DFT results

formula & space group & system & functional & remark & result & measured \\
\hline
CdF$_{6}$Li$_{2}$Zn & R3 & - & r²SCAN, at 0 K, by one route & - & spontaneous polarisation 41.8 μC/cm2 & - \\
AlBr$_{6}$Cs$_{2}$Rb & Fm-3m & - & r²SCAN+rVV10 & - & formation energy per atom -1.74 eV/atom & - \\
AgBr$_{2}$Li & I-42d & - & a fit to the RPA's screening (on r²SCAN's bands) & - & reciprocal screening length 1.19 Å⁻¹ & - \\
BGe$_{2}$Ni$_{5}$ & I4/mcm & - & PBE & - & total magnetic moment per atom 0.00 μB per atom & - \\
Mg$_{3}$O$_{5}$V$_{2}$ & C2/m & - & r²SCAN+U & - & ρ 4.41 g/cm³; formation energy with respect to competing phases 2 meV per atom & - \\
BaKSb$_{4}$Zn$_{2}$ & P4mm & - & r²SCAN+rVV10 & - & total magnetic moment per atom 0.00 μB per atom & - \\
Ag$_{3}$GaO$_{3}$ & R32 & - & PBEsol & - & cell parameter a 10.72 angstrom; length of lattice vector c 3.035 angstrom; ρ 7.282 g/cm³; mean nearest-neighbour (NN) spacing 1.955 angstrom & - \\
AcRhSb & P-6m2 & (11-22) surface & r2SCAN & - & surface energy per unit area 0.89 J m-2 & - \\
InScSe$_{4}$Tl$_{2}$ & P2/m & - & r²SCAN+rVV10 & - & total magnetic moment per atom 0.00 μB per atom & - \\
C$_{2}$HfSi & P-4m2 & -0.75% biaxial strain in the (001) plane & r2SCAN & - & cell parameter a 3.275 angstrom; length of lattice vector c 4.824 angstrom; ρ 7.402 g/cm³; mean nearest-neighbour (NN) spacing 1.989 angstrom; shortest Si–neighbor distance in the first coordination shell 1.941 angstrom; largest Si–ligand distance in the first coordination shell 1.941 angstrom & - \\
BaS$_{2}$ & C2/c & - & r2SCAN & - & atomic volume 29.8 Å³/atom & volume = 29.04 Å³/atom (diffraction) \\
H$_{3}$K$_{2}$N & Cm & - & HSE06+D3 & - & formation energy per atom -0.38 eV/atom & - \\
AlB2-type TaB2 & P6/mmm & - & PET-OMAD-S (machine-learned potential) & - & elastic constant C$_{44}$ 222.1 GPa; highest Γ-point phonon frequency of the simulation cell 787.3 cm⁻¹; Poisson's ratio (Hill) 0.223; longitudinal sound velocity v$_{l}$ (polycrystalline) 6.413 km/s; transverse wave speed c$_{T}$ in a polycrystalline solid 3.828 km/s; Debye temperature derived from elastic moduli 605.6 K & Debye temperature = 545 K \\
ClI$_{4}$KNa$_{4}$ & I4/m & - & r²SCAN+rVV10 & - & static ε$_{r}$ 7.5 & - \\
CuGaS$_{2}$ & P3m1 & on the lattice of ScCuS2 & LDA & - & calculated band-gap energy 0.00 eV & unstrained CuGaS2 (phase not stated): band gap = 2.5 eV (single crystal, approximate) \\
fluorite-type H$_{2}$Nb & - & - & r2SCAN & - & lowest zone-center optical phonon frequency (negative if imaginary) 1058 cm⁻¹; electron-phonon interaction constant lambda 0.455; electron mean free path at room temperature 6.668 nm & - \\
Na2MnOF4 & Immm & - & r²SCAN+U & - & ρ 2.85 g/cm³; formation energy with respect to competing phases 91 meV per atom & - \\
FeLiS$_{3}$Sc & R3c & - & r²SCAN+rVV10 & - & ρ 3.39 g/cm³; formation energy with respect to competing phases 71 meV per atom; crystal binding energy relative to isolated atoms 4.80 eV/atom & - \\
CaCd$_{2}$P$_{2}$ & P-3m1 & - & BEEF-vdW & - & ρ 4.69 g/cm³ & density = 4.87 g/cm³ (CaAl2Si2 type, X-ray density, X-ray diffraction) \\
CsGeIO$_{6}$ & P312 & - & r²SCAN+rVV10 & - & total magnetic moment per atom 0.00 μB per atom & - \\
LaF3 & P63/mmc & - & HSE06 & - & calculated E$_{g}$^dir 9.52 eV & LaF3 (P-3c1): band gap = 10.0 eV (approximate value) \\
Sb$_{2}$SrZn$_{2}$(11-20) surface & P-3m1 & 9.0 Å film & PBEsol & - & calculated band-gap energy 0.70 eV & bulk Sb2SrZn2 (P-3m1): band gap = 0.27 eV (polycrystal, thermal gap from the Seebeck maximum) \\
B$_{2}$CErPt$_{2}$ & I4/mmm & - & isotropic Eliashberg theory in PBEsol & - & superconducting T$_{c}$ within the isotropic approximation to Eliashberg theory 16.3 K & - \\
HfZrF8 & P-42m & temperature: 300 & PET-MAD, anharmonic (SCPH), static frequency at 300 K, on a structure that the potential relaxed and DFT didn't & - & lowest static optical phonon frequency at Γ (SCPH, ML potential, 300 K) -18 cm⁻¹ & - \\
CaGeNi$_{2}$ & P6$_{3}$/mmc & - & r2SCAN & - & ρ 5.48 g/cm³; crystal binding energy relative to isolated atoms 4.27 eV/atom; electronic DOS g(E$_{F}$) 0.55 per eV per atom & - \\
Ga$_{2}$SSe & - & 2D form, -1% biaxial strain in its plane & r2SCAN & - & calculated minimum direct energy gap 3.205 eV & - \\
Ni$_{3}$P & Pnma & - & PBEsol & - & signed spin polarisation of the current (majority +, minority −) 0.0 % & - \\
Al$_{2}$Ba$_{3}$Te$_{6}$ & C2/c & - & an independent-particle absorption spectrum (r²SCAN+rVV10, shifted to HSE06's gap) & - & Δn at 589 nm 0.084; real part of the complex refractive index at 589 nm 2.73; calculated absorption onset relative to the band gap 0.32 eV & - \\
hexagonal close-packed Tl & - & at 0.5 GPa & PBEsol & without LO-TO splitting & maximum zone-center phonon frequency (no LO-TO splitting) 92 cm⁻¹ & - \\
La$_{2}$O$_{3}$ & P6/mmm & started as P321 & WC & - & ΔE relative to P-3m1 245.9 meV per atom & - \\
delafossite AlCuO$_{2}$ & R-3m & +1.5% uniaxial strain along [11-20], other dimensions held & PBEsol & - & mean nearest-neighbour (NN) spacing 1.871 angstrom; shortest Al–neighbor distance in the first coordination shell 1.907 angstrom; largest Al–ligand distance in the first coordination shell 1.922 angstrom & - \\
AlInO$_{6}$Sc$_{2}$ & R3 & +2% biaxial strain in the (0001) plane & PBE & - & cell parameter a 5.373 angstrom; length of lattice vector c 13.95 angstrom; ρ 4.682 g/cm³; mean nearest-neighbour (NN) spacing 2.017 angstrom; shortest Al–neighbor distance in the first coordination shell 1.943 angstrom; largest Al–ligand distance in the first coordination shell 2.018 angstrom & - \\